DFT results

Task: estimate the r2SCAN+rVV10 result for KPd3Si [No. 221].
Answer: volume 19.7 Å³/atom

Task: estimate the r2SCAN+D4 result for GeNF [No. 29].
Answer: volume 12.6 Å³/atom

Q: What does PBE give for GdRhF6 [No. 148]?
A: The volume is 17.3 Å³/atom.

Task: estimate the r2SCAN result for YScMg2 [No. 225].
Answer: volume 25.4 Å³/atom

When LiH (Fm-3m) is measured, the volume is 8.16 Å³/atom (diffraction).
Q: What does r2SCAN+rVV10 give for LiH [No. 194]?
A: The volume is 9.3 Å³/atom.

Q: What does r2SCAN+rVV10 give for ScC2O4Cl3 [C2/m]?
A: The volume is 19.2 Å³/atom.

Q: What does r2SCAN+rVV10 give for SrCuThPS2 [No. 63]?
A: The volume is 23.1 Å³/atom.

Q: What does PBEsol give for ScGaN2 [R-3m]?
A: The volume is 10.3 Å³/atom.

Q: What does r2SCAN give for Sc2RhIr4AlB2 [P2/m]?
A: The volume is 13.2 Å³/atom.

Q: What does r2SCAN give for LiAlW2O8 [No. 115]?
A: The volume is 12.6 Å³/atom.

Q: What does r2SCAN+rVV10 give for CsCoO2 [No. 227]?
A: The volume is 18.2 Å³/atom.

In experiments on LiBeN (P21/c), the volume is 8.58 Å³/atom (diffraction).
Task: estimate the r2SCAN result for LiBeN [No. 14].
Answer: volume 8.4 Å³/atom

As measured, unstrained ZnO (P63mc) has a volume of 11.90 Å³/atom (293 K, diffraction).
Q: What does r2SCAN give for ZnO [No. 216] (uniaxial [110] strain of -1.2%)?
A: The volume is 11.7 Å³/atom.

Task: estimate the r2SCAN result for IrBS3 [No. 162].
Answer: volume 16.6 Å³/atom

Task: estimate the HSE06 result for HgZn2S3 [No. 36].
Answer: volume 21.8 Å³/atom

Task: estimate the r2SCAN result for Mg3Pt3Sn2Ge [Imm2].
Answer: volume 20.0 Å³/atom

Task: estimate the PET-MAD-S 1.6 (machine-learned potential) result for W2Al3 [No. 139].
Answer: volume 15.2 Å³/atom

Task: estimate the r2SCAN+U result for Ni4MnO5 [R-3m].
Answer: volume 9.5 Å³/atom

Measurements on Ta5Si3 (I4/mcm) find a volume of 15.76 Å³/atom (diffraction).
Q: What does r2SCAN give for alpha-Ta5Si3 [I4/mcm]?
A: The volume is 15.8 Å³/atom.

Task: estimate the r2SCAN result for Cu6NiS7 [No. 156].
Answer: volume 16.9 Å³/atom

Q: What does r2SCAN+rVV10 give for GdPtCu2Zn2 [C2221]?
A: The volume is 14.9 Å³/atom.

As measured, Ti (P63/mmc) at ambient pressure has a volume of 17.64 Å³/atom (diffraction).
Q: What does SCAN give for α-Ti [No. 194] (at 5 gigapascals)?
A: The volume is 16.4 Å³/atom.

Experimentally, LiMg2Ga (Fm-3m) has a volume of 17.72 Å³/atom (diffraction).
Q: What does PET-OMAD-S (machine-learned potential) give for LiMg2Ga [No. 225]?
A: The volume is 18.0 Å³/atom.

Task: estimate the optB86b-vdW result for Li2SiN2 [No. 139].
Answer: volume 13.8 Å³/atom